Task: estimate the rev-vdW-DF2 result for LuIBr [P21/m, monoclinic].
Answer: average DOS within approximately ±0.2 eV of the Fermi level 0.663 states/eV per atom

Task: estimate the DD-RSH-CAM result for RbLiZnS2 [C2/c, monoclinic].
Answer: computed Eg (direct) 4.774 eV

Task: estimate the HSE06+D3(BJ) result for V8TeSe3 [I4mm].
Answer: average DOS within approximately ±0.4 eV of the Fermi level 0.533 states/eV per atom and mixing energy relative to V2Se and V2Te in the P4/nmm structure 12.55 meV per atom

Task: estimate the DFT-r2SCAN result for Pb4Zr3TiO12 [P1, triclinic].
Answer: high-frequency dielectric constant 5.78, lattice contribution to the permittivity ε_latt 83.1, refr. index 2.40, birefringence 0.079, sub-gap reflectivity R 0.170 and αel 41.3 Å³ per formula unit

Task: estimate the DFT-PBEsol result for Ni4In7Sn [P-43m].
Answer: average volume per atom 19.2 Å³ per atom

Task: estimate the SevenNet-0+D3(BJ) (machine-learned potential) result for ZrGeO4 [Cmmm].
Answer: bulk modulus B 205 GPa
Measurements on ZrGeO4 (I41/a) find a bulk modulus of 238 GPa (high-pressure angle-dispersive powder X-ray diffraction).

Task: estimate the DFT-r2SCAN result for SrCaBiAmO6 [P-1].
Answer: magnetic moment per atom 0.00 μ_B/atom

Task: estimate the r2SCAN+rVV10 result for amorphous Si69Zr18Al13 oxynitride with 58% N (remark: a learned potential made the glass; this method failed its lab check; its conductivities tend to be low).
Answer: thermal conductivity (Allen-Feldman, 600 K) 1.26 W m-1 K-1

Q: What does DFT-HSE06 give for C13H7Cl2FO2 [P21]?
A: The computed smallest valence-to-conduction band separation at the same k-point is 3.68 eV and the computed Eg^SOC is 3.68 eV.

Task: estimate the DFT-r2SCAN result for Na4RuN3 [Cc, monoclinic].
Answer: distance between the nearest ruthenium and nitrogen atoms 1.77 Å and distance between the nearest sodium and nitrogen atoms 2.33 Å

Q: What does DFT-r2SCAN give for KFe12Sn3Sb3 [P-62m, hexagonal]?
A: The density ρ is 6.90 g/cm^3, the energy above the lowest-energy combination of other phases is 129 meV per atom, the E_coh is 3.86 eV per atom and the total DOS at the Fermi energy is 0.42 per eV per atom.

Task: estimate the r2SCAN + spin-orbit coupling result for conduction electrons in ZrTi2O6 [Cm, monoclinic].
Answer: peak relaxation-time-normalized power factor at 300 K 9.8 ×10¹⁰ W/(m K² s), peak relaxation-time-normalized power factor at 600 K 19 ×10¹⁰ W/(m K² s) and peak relaxation-time-normalized power factor at 900 K 23 ×10¹⁰ W/(m K² s)

Q: What does r2SCAN + spin-orbit coupling give for WO2Br2 [Cc]?
A: The spin splitting ΔEVB is 13 meV, the valence-band spin-splitting constant is 0.15 eV Å, the SOC-induced conduction-band spin splitting is 44 meV and the spin-splitting coefficient αCB is 0.50 eV Å.

Task: estimate the r2SCAN+rVV10 shifted to the HSE06 gap result for CuC12N4H8Br2 [P-1].
Answer: RI (long-wavelength limit) 1.87, high-frequency dielectric constant 3.48, n(589 nm) 1.92, long-wavelength birefringence 0.360, birefringence Δn at 589 nm 0.386 and Abbe no. 20

Task: estimate the a hybrid's calculation of manganese's light (HSE06 ΔSCF on r2SCAN+U's structure, scaled to measurement) result for olivine-type Ca2SiS4 (remark: relaxed in a higher quartet, so perhaps too high).
Answer: Mn²⁺ emission energy 1.681 eV

Q: What does DFT-r2SCAN give for VMo2Cr3 [Cmmm, orthorhombic]?
A: The partial DOS of V 3d states at EF per eV and V atom is 0.40, the partial DOS of Mo 4d states at EF per eV and Mo atom is 0.26 and the partial DOS of Cr 3d states at EF per eV and Cr atom is 0.32.

Task: estimate the DFT-r2SCAN result for Pd2AlSn4 [R-3m, rhombohedral] (remark: metallic, and in good metals electrons carry most of the heat).
Answer: bulk modulus divided by modulus of rigidity 3.02, longitudinal elastic wave velocity (vl) 4.00 km s⁻¹, transverse sound velocity 1.92 km s⁻¹, Debye velocity 2.15 km s⁻¹, θD 229 K and amorphous limit of the lattice thermal conductivity 0.56 W m-1 K-1

Q: What does DFT-r2SCAN give for Pd8InSb2 [C2/m]?
A: The absorptive part ε2 of the interband dielectric function averaged from 800 to 2500 nm is 39.

Task: estimate the DFT-r2SCAN result for Ca2PdZn [P21/m, monoclinic].
Answer: partial DOS of Ca 3d states at EF per eV and Ca atom 0.52, partial DOS of Pd 4d states at EF per eV and Pd atom 0.12 and partial DOS of Zn 3d states at EF per eV and Zn atom 0.006

Q: What does r2SCAN+rVV10 give for CsTlCl3 [I4/m, tetragonal]?
A: The average volume per atom is 33.5 Å³ per atom.

Task: estimate the HSE06 + spin-orbit coupling result for ε-InSe [P-6m2, hexagonal].
Answer: intrinsic Seebeck coefficient at 600 K -414 uV/K and intrinsic Seebeck coefficient at 900 K -295 uV/K

Q: What does DFT-r2SCAN give for CaCu3P2 [C2/m, monoclinic]?
A: The single-crystal elastic constant C44 is 48.2 GPa, the single-crystal elastic constant C55 is 60.4 GPa, the single-crystal elastic constant C66 is 45.7 GPa, the single-crystal elastic constant C15 is -21.7 GPa, the single-crystal elastic constant C25 is 2.2 GPa and the single-crystal elastic constant C35 is 0.3 GPa.

Task: estimate the DFT-r2SCAN result for HgAs2O6 [P-31m, trigonal] (at 600 K).
Answer: κL ∥ a (within one 100 nm grain) 5.1 W m-1 K-1, lattice thermal conductivity along the b axis within a single 100 nm grain 5.1 W m-1 K-1 and phonon thermal conductivity in the c direction inside one 100 nm grain 1.6 W m-1 K-1

Task: estimate the PBEsol+DMFT result for TaFe6Cd [P4/mmm].
Answer: largest local d moment surviving at long times in the paramagnet 1.721 Bohr magnetons and max. d-shell μ_inst 2.278 Bohr magnetons